{"formula": "orthorhombic Sc2CoAgGa4", "sg": "Amm2", "xc": "r2SCAN", "intraband plasma frequency [eV]": 2.81, "Fermi velocity vF (rms) [×10⁵ m/s]": 3.45, "product of resistivity and mean free path [×10⁻¹⁶ Ω m²]": 23.5, "min. plasma freq. [eV]": 2.35, "maximum plasma frequency [eV]": 3.23, "figure of merit ρλ along the optimal transport axis [×10⁻¹⁶ Ω m²]": 19.8}
{"formula": "double perovskite Ba2InNbO6 (110) surface", "case": "terminated by 2 O, with Ba2InNbO2 beneath", "xc": "r2SCAN", "calculated surface band gap [eV]": 2.08}
{"formula": "Ba5Zn2In", "sg": "I4/mcm", "xc": "r2SCAN", "intraband plasma frequency [eV]": 1.44, "Fermi velocity vF (rms) [×10⁵ m/s]": 2.50, "product of resistivity and mean free path [×10⁻¹⁶ Ω m²]": 62.8, "min. plasma freq. [eV]": 0.97, "maximum plasma frequency [eV]": 1.62, "figure of merit ρλ along the optimal transport axis [×10⁻¹⁶ Ω m²]": 51.2}
{"formula": "tetragonal TiRh6Al", "sg": "P4/mmm", "xc": "r2SCAN", "reflectance at a wavelength of 450 nm [%]": 66, "reflectance at a wavelength of 550 nm [%]": 68, "reflectance at a wavelength of 633 nm [%]": 69, "reflectance at a wavelength of 650 nm [%]": 69}
{"formula": "tetragonal GeS2", "sg": "P42/nmc", "case": "point defect S_Ge", "xc": "r²SCAN+rVV10 with HSE06 band edges", "(1+/2+) CTL above the VBM [eV]": 0.04, "(1+/2+) CTL below the CBM [eV]": 2.22, "(0/1+) CTL above the VBM [eV]": 0.73, "donor ionization energy (0/1+) [eV]": 1.54, "acceptor ionization energy (1-/0) [eV]": 1.30, "(1-/0) CTL below the CBM [eV]": 0.96}
{"formula": "orthorhombic KBi(SO4)Cl2", "sg": "P212121", "xc": "HSE06", "ion-clamped dielectric constant": 2.91, "refractive index n": 1.71, "birefringence δ": 0.044, "sub-gap reflectivity R": 0.068, "electronic polarisability [Å³ per formula unit]": 16.7}
{"formula": "monoclinic Rb3Pr2YSe6", "sg": "C2/m", "xc": "r²SCAN+rVV10", "remark": "4f levels left out", "energy above the convex hull [meV atom⁻¹]": 4, "density [g/cm^3]": 4.78}
{"formula": "CeScBr5", "sg": "P21/m", "xc": "r²SCAN+rVV10", "average volume of cerium atoms by Bader partitioning [Å³]": 21.2, "average volume of scandium atoms by Bader partitioning [Å³]": 12.0, "average volume of bromine atoms by Bader partitioning [Å³]": 33.1}
{"formula": "monoclinic Ti2HfMoC4", "sg": "P2/m", "case": "at the lattice parameters of Ti2WMoC4", "xc": "r2SCAN", "electron-phonon interaction constant lambda": 0.802, "electron mean free path λ (300 K) [nm]": 4.039}
{"formula": "CaNi2GeSi", "sg": "P4/nmm", "case": "on the lattice of CaPt2GeSi", "xc": "HISS", "electronic density of states near the Fermi level (within about 0.2 eV) [states/eV per atom]": 0.340}
{"formula": "rhombohedral LaAuO", "sg": "R-3m", "xc": "r2SCAN", "energy above the convex hull [meV atom⁻¹]": 70, "atomization energy per atom [eV per atom]": 5.73, "density [g/cm^3]": 9.16, "E_form (SOC) [eV per atom]": -2.321}
{"formula": "Sc2Ir3Zn", "sg": "P-3m1", "case": "(11-20) surface, 13.3 Å film", "xc": "BLYP", "electronic density of states near the Fermi level (within about 0.2 eV) [states/eV per atom]": 0.567}
{"formula": "WCu3", "sg": "Pm-3m", "xc": "HSE06", "remark": "doubtful", "V/N [A^3/atom]": 13.2}
{"formula": "monoclinic CsTlHgBr4", "sg": "P21/m", "xc": "r²SCAN+rVV10", "Bader partial charge averaged over Cs sites [e]": 0.86, "Bader partial charge averaged over Tl sites [e]": 0.70, "Bader partial charge averaged over Hg sites [e]": 0.65, "Bader partial charge averaged over Br sites [e]": -0.55}
{"formula": "norsethite BaMg(CO3)2", "sg": "R-3m", "xc": "HSE06", "ion-clamped dielectric constant": 2.64, "refractive index n": 1.62, "birefringence δ": 0.172, "sub-gap reflectivity R": 0.057, "electronic polarisability [Å³ per formula unit]": 10.2, "measured": "refractive index = 1.519 (at 589 nm, along c, 298 K, immersion)"}
{"formula": "Ca(VO)2(PO4)2", "sg": "Fdd2", "xc": "r²SCAN+U", "Bader partial charge averaged over Ca sites [e]": 1.69, "Bader partial charge averaged over V sites [e]": 2.22, "Bader partial charge averaged over P sites [e]": 3.89, "Bader partial charge averaged over O sites [e]": -1.39}
{"formula": "orthorhombic Cs2AgNbS4", "sg": "Fddd", "xc": "r²SCAN+rVV10", "enthalpy of formation [eV per atom]": -1.22}
{"formula": "monoclinic LaNiIr", "sg": "C2/m", "xc": "r2SCAN", "enthalpy of formation [eV per atom]": -0.49}
{"formula": "LaYTeS", "sg": "R3m", "xc": "r²SCAN+rVV10", "modulus of rigidity [GPa]": 42.6, "modulus of elasticity in tension [GPa]": 108, "transverse contraction ratio": 0.26, "density [g/cm^3]": 5.95, "bulk modulus under hydrostatic loading [GPa]": 74.9, "universal anisotropy": 0.57}
{"formula": "tetragonal SrDy2Al2O7", "sg": "I4/mmm", "xc": "r2SCAN", "effective hole mass parallel to the ab plane [m_e]": 2.4, "c-axis hole effective mass [m_e]": 0.88}
{"formula": "orthorhombic BiOF", "sg": "Pnma", "xc": "HSE06", "calculated band gap [eV]": 4.39, "measured": "BiOF (P4/nmm): band gap = 3.4 eV"}
{"formula": "HIO3", "sg": "P212121", "xc": "r²SCAN+rVV10", "number of 1s electrons per hydrogen atom in filled states": 0.3, "mean energy of the filled hydrogen 1s states measured from the valence band edge [eV]": -6.46, "number of 5p electrons per iodine atom in filled states": 2.2, "mean energy of the filled iodine 5p states measured from the valence band edge [eV]": -5.08, "number of 2p electrons per oxygen atom in filled states": 4.9, "mean energy of the filled oxygen 2p states measured from the valence band edge [eV]": -2.44}
{"formula": "N-melilite (Y2Si3O3N4)", "case": "absolute temperature 600 K", "xc": "r2SCAN", "lattice thermal conductivity along the a axis within a single 100 nm grain [W m-1 K-1]": 2.6, "lattice contribution to the thermal conductivity along b within one grain of size 100 nm [W m-1 K-1]": 2.6, "c-axis lattice thermal conductivity of a single 100 nm grain [W m-1 K-1]": 1.7}
{"formula": "Sr2Cu2ZnO2Se2", "sg": "I4/mmm", "case": "holes", "xc": "r²SCAN + spin-orbit coupling", "remark": "The undoped crystal's own electrons and holes change the coefficient by 10 μV/K or more up to 10¹⁸ per cm³ at 900 K, and the second set's often at heavier doping and lower temperature too. Those values hang on the gap, and on giving electrons and holes the same relaxation time. r2SCAN usually makes a gap too narrow. HSE06 gives these bands a gap of 1.86 eV", "Seebeck coefficient at 600 K and a carrier concentration of 1e+18 cm⁻³ [μV/K]": 694, "Seebeck coefficient at 600 K and a carrier concentration of 1e+19 cm⁻³ [μV/K]": 496, "Seebeck coefficient at 600 K and a carrier concentration of 1e+20 cm⁻³ [μV/K]": 303, "Seebeck coefficient at 600 K and a carrier concentration of 1e+21 cm⁻³ [μV/K]": 131}
{"formula": "tetragonal Sr4PbSe5 (100) surface", "sg": "I4/m", "case": "thickness t = 4.9 Å", "xc": "HSE06", "mean nearest-neighbour (NN) spacing [Å]": 2.975, "slab thickness d between the centres of the outermost atoms [Å]": 4.665, "minimum nearest-neighbour distance [Å]": 2.926}
{"formula": "rhombohedral Ba4Ta2WO12", "sg": "R3m", "case": "free carriers (electrons)", "xc": "HSE06 + spin-orbit coupling", "Seebeck coefficient at 600 K and a carrier concentration of 1e+18 cm⁻³ [μV/K]": -642, "Seebeck coefficient at 600 K and a carrier concentration of 1e+19 cm⁻³ [μV/K]": -444, "Seebeck coefficient at 600 K and a carrier concentration of 1e+20 cm⁻³ [μV/K]": -250, "Seebeck coefficient at 600 K and a carrier concentration of 1e+21 cm⁻³ [μV/K]": -110}
{"formula": "orthorhombic ScCoC2", "sg": "Amm2", "xc": "HSE06", "electronic density of states near the Fermi level (within about 0.4 eV) [states/eV per atom]": 0.217}
{"formula": "orthorhombic ZrAu2Zn", "sg": "Pmmn", "xc": "r2SCAN", "modulus of the zinc nuclear quadrupole coupling e²Qq/h [MHz]": 2.00, "position of the highest-frequency peak in the zinc NQR spectrum [MHz]": 0.600}
{"formula": "Ba7Hf4O15", "sg": "I4/mmm", "xc": "HSE06", "calculated band gap [eV]": 3.89}
{"formula": "tetragonal PbHg4Se4Te", "sg": "I-4m2", "case": "at the lattice parameters of CdHg4Se4Te", "xc": "GW (G0W0@HSE06)", "calculated band gap [eV]": 0.57}
{"formula": "tetragonal Sr2GaBi5", "sg": "I4mm", "xc": "r²SCAN+rVV10", "EF-referenced center of mass of the occupied Bi 6p partial DOS [eV]": -2.48}
{"formula": "film of vanadium (110) on hafnium diselenide (0001)", "xc": "r²SCAN+rVV10", "shortest distance across the interface [Å]": 2.41, "interface dipole [eV]": 0.0362}